Computed values

| crystal | symmetry | system | experiment | theory | remark | result |
|---|---|---|---|---|---|---|
| monoclinic Cs$_2$RbFe(CN)$_6$(001) slab | P2$_1$/c, #14 | outermost layer N (out of CsN), subsurface Cs (out of CsN) and C, from the bulk band edges | - | HSE06 hybrid DFT | - | surface ionization potential 6.85 eV |
| orthorhombic Rb$_2$Li$_5$B$_7$O$_{14}$ | Ama2, #40 | - | - | r2SCAN meta-GGA | - | modulus of rigidity 30.4 GPa; modulus of elasticity 73.6 GPa; Poisson's ratio σ 0.21; density 2.75 g/cc; modulus of hydrostatic compression 34.9 GPa; universal anisotropy index A^U 4.1 |
| VSnS3Te | P3m1 | - | - | HSE06+D3(BJ) | - | total magnetic moment per atom 0.20 Bohr magnetons per atom |
| LaNi$_5$/GaN(000$\bar{1}$) interface | - | - | - | r2SCAN meta-GGA | - | energy per unit interface area 0.98 J/m² |
| tetragonal SrIrSi$_3$ | I4mm, #107 | - | - | r2SCAN meta-GGA | - | average Sr Bader charge 1.36 e; average Ir Bader charge -2.08 e; average Si Bader charge 0.24 e |
| rhombohedral AuMg$_5$Ga$_4$ | R$\bar{3}$m, #166 | - | - | PET-MAD-S 1.6 (machine-learned potential) | - | lowest ω$_{opt}$(Γ) (< 0 if imaginary) 32.35 cm⁻¹ |
| cubic Pb$_2$AlBiO$_6$ | Fm$\bar{3}$m, #225 | - | - | SOGGA | without LO-TO splitting | highest Γ-point phonon frequency 730 cm⁻¹ |
| Cs5LiBi2 | P63/mmc | - | - | r2SCAN+rVV10 | - | magnitude of the Bi quadrupole coupling constant 5.08 MHz; frequency of the uppermost Bi NQR line 0.847 MHz |
| orthorhombic Cu$_3$NbTe$_2$S$_2$ | Cmm2, #35 | - | - | r2SCAN + SOC | - | energy separation of the spin-split valence bands 7 meV; linear-in-k valence-band spin-splitting parameter 0.23 eV Å; spin-orbit-induced spin splitting in the conduction band 0.00 meV; spin-splitting coefficient α$_{CB}$ 0.07 eV Å |
| monoclinic In$_2$Ga$_2$Se$_3$Te | Pm, #6 | 2D sheet, 2 layers | - | r2SCAN+D3(BJ)-ATM | doubtful | surface ionization potential 5.56 eV |
| triclinic Li$_6$Ni$_3$Fe$_5$CrO$_{15}$ | P$\bar{1}$, #2 | - | - | r2SCAN+U | - | formation enthalpy -1.85 eV atom⁻¹ |
| Ni7Au | Fm-3m | - | - | r2SCAN meta-GGA | - | volume magnetization μ$_{0M}$ 0.64 T; spin polarization P at the Fermi energy -75 % |
| La$_2$Sb/Si(111) interface | - | - | - | r2SCAN meta-GGA | - | energy per unit interface area -0.22 J/m² |
| tetragonal Sr$_2$CrTaO$_6$ | P4/mbm, #127 | spins ferromagnetic | - | B1WC | - | calculated bandgap energy 1.52 eV |
| hcp Dy | - | - | bulk modulus = 40.5 GPa (CRC handbook value) | MS2 | - | bulk modulus 42 GPa |
| tetragonal Ni$_6$CuAgAl$_4$ | I4/mmm, #139 | - | - | r2SCAN meta-GGA | - | atomic volume 11.9 Å^3/atom |
| orthorhombic Sr$_3$Ag$_4$Zn$_4$ | Immm, #71 | - | - | r2SCAN meta-GGA | - | Ag 4d orbital occupancy per atom 9.9; centroid of the occupied Ag 4d PDOS (E$_F$ = 0) -5.06 eV; Zn 3d orbital occupancy per atom 10; centroid of the occupied Zn 3d PDOS (E$_F$ = 0) -7.48 eV |
| red ZnP$_2$ | - | vacant Zn site ($\mathrm{Va_{Zn}}$), in the growth that favours it most | - | r2SCAN with HSE06 band edges | further charges may be stable | midgap formation energy 2.03 eV |
| NaLiSrSiO4 | I-4 | -2% biaxial strain in the (001) plane | - | r2SCAN meta-GGA | - | atomic volume 11.8 Å^3/atom |
| SrLa2Sn2 | P4/mbm | - | - | r2SCAN meta-GGA | - | average imaginary part of the interband relative permittivity (800–2500 nm) 22 |
| Sn3Se4 | P21/c | - | - | rVV10 | - | density of states within about 0.4 eV of the Fermi energy 0.480 states/eV per atom; polycrystalline shear modulus in the Voigt-Reuss-Hill approximation 12.11 GPa; VRH-averaged elastic modulus E 32.63 GPa; Poisson's ratio ν$_H$ in the Hill approximation 0.347 |
| AgAuZn | Cm | - | - | r2SCAN meta-GGA | - | minimum gold–zinc bond distance d$_{min}$ 2.72 angstrom; minimum silver–zinc bond distance d$_{min}$ 2.75 angstrom; minimum Ag–Ag interatomic distance 2.78 angstrom |
| Sr2Sb2O2Se3 | C2/m | N on Se's site, site 4i at 0.37 0 0.3 | - | HSE06 hybrid DFT | By its imaginary polar vibration the perfect crystal would distort at 0 K, and these numbers are for the undistorted form | (0/1-) thermodynamic transition level above the valence band edge 0.00 eV; (0/1-) thermodynamic transition level below the conduction band edge 1.16 eV |
| monoclinic LaY$_2$Co$_4$Ga$_2$ | C2/m, #12 | - | - | r2SCAN meta-GGA | - | logarithmic derivative of the magnetic moment with respect to volume 1.35; modulus of hydrostatic compression 82.1 GPa |